Q: What does hybrid DFT (HSE06) give for wurtzite indium monophosphide (-4.5% isotropic strain within the (10-10) plane)?
A: The calculated E_g is 1.3 eV.
Experimentally, InP (P63mc) has a band gap of 1.42 eV (nanostructure, 300 K, photoluminescence).

Q: What does r2SCAN+rVV10 give for AgNpI6 (C2/m)?
A: The net spin moment is 0.0 μB per atom.

Q: What does DFT (r2SCAN) give for Ni5AuAl6 (Cmmm)?
A: The volume-normalised absorption cross-section of a small spherical particle in water over 400–700 nm is 18 μm²/μm³ and the volume-normalised absorption cross-section of a small spherical particle in water over 700–1350 nm is 11 μm²/μm³.

Q: What does DFT (r2SCAN) give for orthorhombic CaLaCd2Si2 (Imm2)?
A: The average DOS within approximately ±0.4 eV of the Fermi level is 0.479 states/eV per atom and the highest Gamma-point phonon wavenumber of the calculated cell is 312.1 cm-1.

Q: What does DFT (PBEsol) give for ZrTa2Ir9 (P4/mmm)?
A: The average DOS within approximately ±0.4 eV of the Fermi level is 0.484 states/eV per atom.

Task: estimate the DFT (r2SCAN) result for tetragonal Fe2Co2NiIrGa2 (P-4m2).
Answer: magnitude of the spin contribution to the iron magnetic moment in the presence of SOC 3.18 μB, magnitude of the spin contribution to the cobalt magnetic moment in the presence of SOC 1.73 μB, magnitude of the spin contribution to the nickel magnetic moment in the presence of SOC 0.69 μB, magnitude of the spin contribution to the iridium magnetic moment in the presence of SOC 0.48 μB and net spin moment μ_S from a spin-orbit calculation 10.59 μB per formula unit

Q: What does DFT (r2SCAN) give for monoclinic Zr8C3N2 (C2/m)?
A: The ΔE_f is -1.1 eV atom⁻¹.

Task: estimate the DFT (r2SCAN) result for triclinic Y3NbO7 (P-1).
Answer: ΔE_f -3.6 eV atom⁻¹